DFT results

| compound | space group | theory | computed energy gap [eV] | experimental value |
|---|---|---|---|---|
| Cs2PtSSe | Imm2 | HSE06 | 2.20 | - |
| H₂STh | Pmmn, No. 59 | HSE06 | 2.64 | - |
| GaV | P4/mmm, No. 123 | r2SCAN | 0.00 | GaV (phase not stated): band gap 0 eV (a metal, no gap) |
| PtTi₃ | Pm3̄n, No. 223 | r2SCAN+SOC | 0.00 | band gap 0 eV (a metal, no gap) |